Computed values

Within PET-OMat-S (machine-learned potential), monoclinic LuAlLa2O6 [Pm] (-1% [001] uniaxial strain) is found to have an atomic volume of 17 Å^3/atom.
tetragonal Cu3SrGe [P4/nmm] was studied in r2SCAN, where its atomic volume equals 18 Å^3/atom.
monoclinic C16H12N2O2 [P21/c] was studied in r2SCAN+rVV10 shifted to the HSE06 gap, where its refractive index n along [010] at λ = 589 nm equals 1.81, its RI at 589 nm (vibration direction 7° from a) equals 2.02 and its n(589 nm) nearly ⊥ ab equals 2.68.
orthorhombic BaB2S6 [Cmce] was studied in r2SCAN, where its mean Bader basin volume V_Bader of Ba equals 27.3 Å^3, its mean Bader basin volume V_Bader of B equals 3.5 Å^3 and its mean Bader basin volume V_Bader of S equals 26.5 Å^3.
Within PET-OMAD-S (machine-learned potential), rhombohedral BAl6Sb6As [R3m] is found to have a softest optical mode frequency at q = 0 (negative if unstable) of 28.62 cm-1.
Within r2SCAN+rVV10, monoclinic C8H4N2S2 [P21/c] is found to have a number of electrons in occupied 3p states per S atom of 3.8 and a centroid of the occupied S 3p PDOS (E_VBM = 0) of -3.64 eV.
Within r2SCAN+rVV10 shifted to the HSE06 gap, tetragonal Mg3Rb4Cl10 [I4/mmm] is found to have a photon energy hν at the 1 per micron onset of direct absorption of 6.40 eV, a theoretical absorption onset relative to the band gap of 0.40 eV, a photon energy hν at the 10 per micron onset of direct absorption of 7.49 eV, a direct contribution to the absorption coefficient at 589 nm of 0.00 per μm and a theoretical maximum power conversion efficiency of a 0.5 μm thick solar cell from direct absorption of 0.0 %.
Within r2SCAN+rVV10, a film of Ni(111) on Nb2O5(111) (B-type pentoxide structure) (remark: this method failed a lab check: a work of adhesion's change between two substrates) is found to have a work of separation (WoS) of 1.29 J/m2, a work of adhesion (capped at twice the metal surface energy) of 1.29 J/m2 and a Young's contact angle of 119 degrees.
Within r2SCAN, hexagonal Pb3NiEr5 [P63/mcm] is found to have a Fermi-level density of states of 0.71 per eV per atom.
tetragonal Pt5ScSi [P4/mmm] was studied in r2SCAN, where its intrinsic resistivity at 300 K equals 10 uOhm cm.
cubic MnNa6I2Br6 [Fm-3m] was studied in r2SCAN+U+rVV10, where its formation energy from the elements equals -1.6 eV/atom.
hexagonal Mo2TeSe3 [P-6m2] was studied in r2SCAN+rVV10, where its formation energy from the elements equals -0.6 eV/atom.
The (0001) surface of Tb3Co11B4 [P6/mmm] (ending in TbCo2 over 3 Co) was studied in r2SCAN, where its vacuum work function equals 3.9 eV.
Within r2SCAN, monoclinic Ca4Sr4Ba3 [C2/m] is found to have a mean Bader basin volume V_Bader of Ba of 48.8 Å^3, a mean Bader basin volume V_Bader of Sr of 42.1 Å^3 and a mean Bader basin volume V_Bader of Ca of 65.9 Å^3.
cubic K2CdC4N4 [Fd-3m] was studied in PBE+D3, where its single-crystal elastic constant C33 equals 20.5 GPa, its single-crystal elastic constant C44 equals 2.2 GPa and its single-crystal elastic constant C66 equals 2.2 GPa.
Within r2SCAN+rVV10 with HSE06 band edges, Cd vacancy in MgCdTe2 [Pmn21] (in the growth that favours it most) is found to have a defect formation energy E^f for a mid-gap Fermi level of 1.25 eV.
Within r2SCAN with HSE06 band edges, a niobium vacancy (V_Nb) in cubic NbAlSr2O6 [Fm-3m] is found to have a number of unpaired electrons (q = +3) of 0.00, a number of unpaired electrons (q = +1) of 0.00, a number of unpaired electrons (q = 0) of 1, a number of unpaired electrons (q = -1) of 0.00 and a number of unpaired electrons (q = -5) of 0.00.
Within r2SCAN+rVV10, a (40-1)-oriented monoclinic Be2Ge2AsP3 surface [C2] is found to have a surface energy γ of 1.3 J/m2.
hexagonal Zn3YSb3 [P63/mmc] was studied in r2SCAN+rVV10 shifted to the HSE06 gap, where its long-wavelength limit of the optical refractive index n∞ equals 4.04, its electronic contribution to the dielectric constant equals 16.3, its n at 589 nm equals 4.99, its optical birefringence (λ → ∞) equals 0.132, its Δn at 589 nm equals 0.250 and its photon energy hν at the 1 per micron onset of direct absorption equals 1.06 eV.
a (110)-oriented monoclinic Zn2CdK2GeTe6 surface [C2/c] was studied in r2SCAN, where its surface energy γ equals 0.3 J/m2.
Within PBEsol, tetragonal In5P4Sb [I-4m2] ((001) biaxial strain, ε∥ = -3%, ε⊥ = 0) is found to have a strain-induced change in total energy of 21.98 meV/atom and a half-trace of the in-plane stress tensor (compression negative) of -4.645 GPa.
Within r2SCAN with HSE06 band edges, a-HfSiO4 with a Co3In overlayer (remark: a learned potential made the glass; doubtful) is found to have a Schottky barrier height for holes of 4.467 eV.
Within HSE06, beta-Mn2V2O7 [C2/m] is found to have a theoretical band gap of 2.6 eV. Experiment gives it a band gap of 1.75 eV (beta, monoclinic thortveitite-like, powder, UV-vis diffuse reflectance).
Bi2MnTe4 [C2/m] was studied in r2SCAN+rVV10, where its distance to the convex hull equals 25 meV/atom, its cohesive energy per atom equals 2.98 eV/atom, its theoretical density equals 7.25 g/cm^3 and its ΔEf with SOC equals -0.272 eV/atom.